Simulation summary

CaPt3Al2 (P6/mmm); r2SCAN (remark: metallic, and in good metals electrons carry most of the heat); K/μ: 1.81; vl: 4.89 km s⁻¹; sound velocity vT (shear mode): 2.76 km s⁻¹; mean sound speed: 3.07 km s⁻¹; Debye temperature: 351 K; κph,min: 0.86 W m-1 K-1
MnFe5(PO4)6 (P1); r²SCAN+U; K/μ: 3.58; vl: 7.67 km s⁻¹; sound velocity vT (shear mode): 3.46 km s⁻¹; mean sound speed: 3.90 km s⁻¹; Debye temperature: 510 K; κph,min: 1.6 W m-1 K-1
tungsten manganese boride WMnB2 (Amm2); r2SCAN (remark: metallic, and in good metals electrons carry most of the heat); K/μ: 1.38; vl: 6.93 km s⁻¹; sound velocity vT (shear mode): 4.20 km s⁻¹; mean sound speed: 4.64 km s⁻¹; Debye temperature: 651 K; κph,min: 1.9 W m-1 K-1
vanadium nickel phosphide V3NiP4 (Pm); r2SCAN (remark: metallic, and in good metals electrons carry most of the heat); K/μ: 1.25; vl: 7.11 km s⁻¹; sound velocity vT (shear mode): 4.43 km s⁻¹; mean sound speed: 4.88 km s⁻¹; Debye temperature: 614 K; κph,min: 1.6 W m-1 K-1
Mg-Ru-Rh-Ga compound Mg3RuRh2Ga3 (P-62m); r2SCAN (remark: metallic, and in good metals electrons carry most of the heat); K/μ: 2.51; vl: 5.13 km s⁻¹; sound velocity vT (shear mode): 2.62 km s⁻¹; mean sound speed: 2.93 km s⁻¹; Debye temperature: 350 K; κph,min: 0.93 W m-1 K-1
CaZnPF (P4/nmm); r2SCAN; K/μ: 1.87; vl: 5.57 km s⁻¹; sound velocity vT (shear mode): 3.12 km s⁻¹; mean sound speed: 3.47 km s⁻¹; Debye temperature: 407 K; κph,min: 1.0 W m-1 K-1
YAu8Al2 (C2/m); r2SCAN (remark: metallic, and in good metals electrons carry most of the heat); K/μ: 5.98; vl: 3.23 km s⁻¹; sound velocity vT (shear mode): 1.19 km s⁻¹; mean sound speed: 1.35 km s⁻¹; Debye temperature: 153 K; κph,min: 0.45 W m-1 K-1
ZrTaMn (Imma); r2SCAN (remark: metallic, and in good metals electrons carry most of the heat); K/μ: 1.82; vl: 4.58 km s⁻¹; sound velocity vT (shear mode): 2.58 km s⁻¹; mean sound speed: 2.87 km s⁻¹; Debye temperature: 325 K; κph,min: 0.79 W m-1 K-1
HoFe2B2 (I4/mmm); r2SCAN (remark: metallic, and in good metals electrons carry most of the heat); K/μ: 1.54; vl: 5.68 km s⁻¹; sound velocity vT (shear mode): 3.35 km s⁻¹; mean sound speed: 3.71 km s⁻¹; Debye temperature: 489 K; κph,min: 1.3 W m-1 K-1
Yb-Ni-Sn compound YbNiSn (Pnma); r2SCAN (remark: metallic, and in good metals electrons carry most of the heat); K/μ: 2.43; vl: 3.65 km s⁻¹; sound velocity vT (shear mode): 1.88 km s⁻¹; mean sound speed: 2.10 km s⁻¹; Debye temperature: 231 K; κph,min: 0.56 W m-1 K-1
scandium cobalt ruthenium carbide ScCo2RuC (P4/mmm); r2SCAN (remark: metallic, and in good metals electrons carry most of the heat); K/μ: 1.85; vl: 6.74 km s⁻¹; sound velocity vT (shear mode): 3.78 km s⁻¹; mean sound speed: 4.20 km s⁻¹; Debye temperature: 549 K; κph,min: 1.5 W m-1 K-1
Ir-Zr-Al compound Ir2ZrAl (P4/mmm); r2SCAN (remark: metallic, and in good metals electrons carry most of the heat); K/μ: 2.26; vl: 5.18 km s⁻¹; sound velocity vT (shear mode): 2.73 km s⁻¹; mean sound speed: 3.05 km s⁻¹; Debye temperature: 364 K; κph,min: 0.95 W m-1 K-1
CrMo2S4 (C2/c); r2SCAN; K/μ: 1.65; vl: 5.68 km s⁻¹; sound velocity vT (shear mode): 3.29 km s⁻¹; mean sound speed: 3.65 km s⁻¹; Debye temperature: 426 K; κph,min: 1.0 W m-1 K-1
Sr2HfNbO6 (P4/mmm); r2SCAN (remark: metallic, and in good metals electrons carry most of the heat); K/μ: 1.89; vl: 6.80 km s⁻¹; sound velocity vT (shear mode): 3.79 km s⁻¹; mean sound speed: 4.22 km s⁻¹; Debye temperature: 526 K; κph,min: 1.4 W m-1 K-1
Na2SiP2 (Ibam); r2SCAN; K/μ: 2.35; vl: 5.13 km s⁻¹; sound velocity vT (shear mode): 2.67 km s⁻¹; mean sound speed: 2.99 km s⁻¹; Debye temperature: 319 K; κph,min: 0.75 W m-1 K-1
Zr5PdSb3 (P63/mcm); r2SCAN (remark: metallic, and in good metals electrons carry most of the heat); K/μ: 2.02; vl: 5.07 km s⁻¹; sound velocity vT (shear mode): 2.77 km s⁻¹; mean sound speed: 3.09 km s⁻¹; Debye temperature: 332 K; κph,min: 0.77 W m-1 K-1
ordered ZnGa1.75Al0.25 (P-3m1); r2SCAN (remark: metallic, and in good metals electrons carry most of the heat); K/μ: 2.88; vl: 3.95 km s⁻¹; sound velocity vT (shear mode): 1.92 km s⁻¹; mean sound speed: 2.16 km s⁻¹; Debye temperature: 251 K; κph,min: 0.66 W m-1 K-1
yttrium vanadium selenide YVSe4 (P-1); r²SCAN+rVV10; K/μ: 2.02; vl: 2.70 km s⁻¹; sound velocity vT (shear mode): 1.48 km s⁻¹; mean sound speed: 1.65 km s⁻¹; Debye temperature: 162 K; κph,min: 0.34 W m-1 K-1
Hf(P2S6)2 (I4_1/a); r2SCAN; K/μ: 3.01; vl: 3.77 km s⁻¹; sound velocity vT (shear mode): 1.81 km s⁻¹; mean sound speed: 2.03 km s⁻¹; Debye temperature: 211 K; κph,min: 0.50 W m-1 K-1
theta-Al2O3; r2SCAN; K/μ: 1.81; vl: 9.92 km s⁻¹; sound velocity vT (shear mode): 5.60 km s⁻¹; mean sound speed: 6.23 km s⁻¹; Debye temperature: 880 K; κph,min: 2.6 W m-1 K-1; vs observed: Al2O3 (R-3c): transverse speed of sound = 6.37 km/s (at room temperature, by ultrasonic interferometry, on a polycrystal); Al2O3 (corundum, R-3c): longitudinal speed of sound = 10.52 km/s (ceramic); Al2O3 (phase not stated): Debye temperature = 923 K (approximate)
ZrCu4In (F-43m); r2SCAN (remark: metallic, and in good metals electrons carry most of the heat); K/μ: 3.26; vl: 4.75 km s⁻¹; sound velocity vT (shear mode): 2.22 km s⁻¹; mean sound speed: 2.50 km s⁻¹; Debye temperature: 304 K; κph,min: 0.86 W m-1 K-1
magnesium sulfide MgS (R3m); r2SCAN; K/μ: 2.84; vl: 6.53 km s⁻¹; sound velocity vT (shear mode): 3.19 km s⁻¹; mean sound speed: 3.59 km s⁻¹; Debye temperature: 377 K; κph,min: 0.90 W m-1 K-1
Zr-Ti-Ni compound ZrTiNi (Pnma); r2SCAN (remark: metallic, and in good metals electrons carry most of the heat); K/μ: 3.31; vl: 5.40 km s⁻¹; sound velocity vT (shear mode): 2.50 km s⁻¹; mean sound speed: 2.82 km s⁻¹; Debye temperature: 328 K; κph,min: 0.88 W m-1 K-1
barium carbide BaC8 (Fddd); r2SCAN (remark: metallic, and in good metals electrons carry most of the heat); K/μ: 1.57; vl: 8.67 km s⁻¹; sound velocity vT (shear mode): 5.08 km s⁻¹; mean sound speed: 5.64 km s⁻¹; Debye temperature: 727 K; κph,min: 2.0 W m-1 K-1